DFT results

| Compound | Symmetry | Functional | Result | experiment |
|---|---|---|---|---|
| KNa$_{2}$Bi | Fm$\bar{3}$m, No. 225 | r2SCAN+rVV10 | ΔE$_{hull}$ 0.0 meV atom⁻¹; cohesion energy 1.96 eV/atom; ρ 4.10 g cm⁻³; SOC-corrected formation energy -0.512 eV/atom | - |
| Ga$_{4}$Se$_{3}$ | Pnnm, No. 58 | r2SCAN meta-GGA | ΔE$_{hull}$ 110 meV atom⁻¹; cohesion energy 3.19 eV/atom; ρ 5.24 g cm⁻³ | - |
| ZrGeCl$_{6}$ | C2/m, No. 12 | r2SCAN+rVV10 | ΔE$_{hull}$ 35 meV atom⁻¹; cohesion energy 3.92 eV/atom; ρ 2.99 g cm⁻³ | - |
| Na$_{3}$LaMn$_{3}$O$_{3}$(AsO$_{4}$)$_{3}$ | P6$_{3}$/m, No. 176 | r2SCAN+U | ΔE$_{hull}$ 0.0 meV atom⁻¹; ρ 4.22 g cm⁻³ | - |
| Cs$_{2}$RuP$_{4}$O$_{13}$ | P$\bar{1}$, No. 2 | r2SCAN meta-GGA | ΔE$_{hull}$ 0.0 meV atom⁻¹; cohesion energy 5.12 eV/atom; ρ 3.64 g cm⁻³ | - |
| LiAgCu$_{2}$Br$_{4}$ | I$\bar{4}$2m, No. 121 | r2SCAN+rVV10 | ΔE$_{hull}$ 57 meV atom⁻¹; cohesion energy 3.04 eV/atom; ρ 4.79 g cm⁻³ | - |
| Li$_{2}$AgBr$_{3}$ | Imm2, No. 44 | r2SCAN+rVV10 | ΔE$_{hull}$ 35 meV atom⁻¹; cohesion energy 3.08 eV/atom; ρ 3.86 g cm⁻³ | - |
| Fe$_{2}$OF$_{3}$ | Cm, No. 8 | r2SCAN+U | ΔE$_{hull}$ 47 meV atom⁻¹; ρ 4.38 g cm⁻³ | - |
| Fr$_{3}$AmF$_{8}$ | I4/mmm, No. 139 | r2SCAN meta-GGA | ΔE$_{hull}$ 0.0 meV atom⁻¹; ρ 6.39 g cm⁻³; SOC-corrected formation energy -3.116 eV/atom | - |
| LaNiSb | F$\bar{4}$3m, No. 216 | r2SCAN meta-GGA | ΔE$_{hull}$ 88 meV atom⁻¹; cohesion energy 4.64 eV/atom; ρ 7.37 g cm⁻³; SOC-corrected formation energy -0.935 eV/atom | - |
| ULi$_{5}$S$_{5}$ | C2/m | r2SCAN meta-GGA | ΔE$_{hull}$ 29 meV atom⁻¹; cohesion energy 4.10 eV/atom; ρ 3.26 g cm⁻³; SOC-corrected formation energy -1.553 eV/atom | - |
| Ba$_{2}$Ti$_{3}$S$_{8}$ | C2/m, No. 12 | r2SCAN+rVV10 | ΔE$_{hull}$ 104 meV atom⁻¹; cohesion energy 5.14 eV/atom; ρ 3.50 g cm⁻³ | - |
| A-type yttrium(III) oxide | P$\bar{3}$m1, No. 164 | r2SCAN meta-GGA | ΔE$_{hull}$ 55 meV atom⁻¹; cohesion energy 7.17 eV/atom; ρ 5.54 g cm⁻³ | Y2O3 (Ia-3): cohesive energy 7.21 eV per atom (with the zero-point motion left in, extrapolated to 0 K, from enthalpies of formation and atomisation); Y2O3 (cubic, Mn2O3 type, Ia-3): density 5.01 g/cm³ (X-ray cell dimensions) |
| Rb2ScNpTe4 | P2/m | r2SCAN+rVV10 | ΔE$_{hull}$ 18 meV atom⁻¹; cohesion energy 4.04 eV/atom; ρ 5.51 g cm⁻³; SOC-corrected formation energy -1.383 eV/atom | - |
| Rb$_{2}$Ag$_{2}$SrBr$_{6}$ | C2/m, No. 12 | r2SCAN+rVV10 | ΔE$_{hull}$ 80 meV atom⁻¹; cohesion energy 3.19 eV/atom; ρ 4.08 g cm⁻³ | - |
| CaLa$_{3}$Co$_{2}$O$_{8}$ | Cm, No. 8 | r2SCAN+U | ΔE$_{hull}$ 11 meV atom⁻¹; ρ 6.31 g cm⁻³ | - |